PBE+U run on GdPd2Al (Pnma) finished: energy of formation = -0.89 eV/atom
DFT-PBE run on Nb (Im-3m) finished: elastic constant C44 = 15.63 GPa, Poisson's ratio (Hill average) = 0.429, longitudinal speed of sound in a polycrystal = 4.967 km/s, transverse speed of sound in a polycrystal = 1.756 km/s, elastic Debye temperature = 225.3 K; vs experiment: C44 28.5 GPa (300 K), Poisson's ratio 0.397 (bcc), longitudinal speed of sound 4.92 km/s (polycrystal, 293 K), transverse speed of sound 2090 m/s, Debye temperature 281 K (bulk value, not surface)
r²SCAN+rVV10 run on FeH3O3 (Cc) finished: largest atomic moment = 3.89 μB, magnetisation = 0.00 T, lead of parallel spins over the best other order = -215 meV per magnetic atom
r²SCAN+rVV10 run on Rb2NbVH6 (P-3m1) finished: energy of formation = -0.23 eV/atom
GW (G0W0@PBE) run on AlBNP (P3m1), at 2 GPa finished: calculated band gap = 2.05 eV
r²SCAN+rVV10 run on KMn4BiAs2 (P4mm) finished: largest atomic moment = 4.01 μB, magnetisation = 0.00 T, lead of parallel spins over the best other order = -332 meV per magnetic atom
DFT-r2SCAN run on O6OsSbSr2 (P21/c) finished: net moment = 0.00 μB/atom
DFT-PBEsol run on InN2Sc (R3m), +0.75% [11-20] uniaxial strain finished: mean transverse strain = -0.262 %
DFT-r2SCAN run on AgKO (Cmc21) finished: net moment = 0.00 μB/atom
r²SCAN+rVV10 run on cubic Cs3Sb (Fm-3m) finished: density = 4.61 g/cm³, cohesive energy = 1.86 eV/atom; vs experiment: density 4.4 g/cm³ (cubic)
r²SCAN+rVV10 run on Pb(BF4)2 (P-3m1) finished: lowest optical vibration at Γ = -8 cm⁻¹, highest vibration at Γ, with the longitudinal shift = 1196 cm⁻¹
DFT-PBEsol run on rorisite (CaClF) (P4/nmm), under biaxial strain of +1.5% in the (001) plane finished: lowest optical phonon at the zone centre (negative if imaginary) = 129.1 cm⁻¹, mean lattice thermal conductivity at 300 K = 2.815 W/(m K), lattice thermal conductivity across the c axis at 300 K = 3.274 W/(m K), lattice thermal conductivity along the c axis at 300 K = 1.899 W/(m K), mean lattice thermal conductivity at 300 K with a single isotope of each element = 2.839 W/(m K)
DFT-r2SCAN run on CoO6RuSr2 (C2/m) finished: energy of formation = -2.08 eV/atom
DFT-r2SCAN run on NpO6TiU (Pc) finished: volume = 12.5 Å³/atom
DFT-r2SCAN run on B2HgLi2Mg (P3m1) finished: net moment = 0.00 μB/atom
phonons alone in PBEsol, at 300 K run on CoPtO2 (R-3m) finished: mean free path of electrons at 300 K = 50.0 nm
a learned potential, which relaxed it where DFT didn't run on CuH3Rh2 (R-3m) finished: volume, as a learned potential alone relaxes it = 8.21 Å³ per atom, formation energy, as a learned potential alone relaxes it = 0.081 eV per atom, energy above rivals, as a learned potential alone relaxes it = 90 meV per atom
DFT-PBE run on CuMgPt2 (Fm-3m) finished: net moment = 0.00 μB/atom
DFT-r2SCAN run on KO10Pb2Ta3 (P4/mmm) finished: electrons' least distance to the next band, among the states near their edge = 0.20 eV, holes' least distance to the next band, among the states near their edge = 0.11 eV, distance from the electrons' edge to the other spin's = 0.00 eV, distance from the holes' edge to the other spin's = 0.00 eV
DFT-r2SCAN run on Mg17Sr2 (R-3m) finished: volume = 25.8 Å³/atom; vs experiment: Mg17Sr2 (P63/mmc): volume 26.19 Å³/atom (diffraction)
DFT-PBEsol run on Ba2CuF6 (Cmce) finished: volume = 14.9 Å³/atom; vs experiment: volume 15.09 Å³/atom (diffraction)
PET-OMat-S (machine-learned potential) run on rock-salt SrTe finished: volume = 38.0 Å³/atom
DFT-r2SCAN run on half-Heusler IrMnSn finished: density = 10.52 g/cm³, cohesive energy = 4.87 eV/atom, states at Fermi level = 0.42 per eV per atom
PET-OMat-S (machine-learned potential) run on TaWCN (P3m1) finished: lowest optical phonon at the zone centre (negative if imaginary) = 63.36 cm⁻¹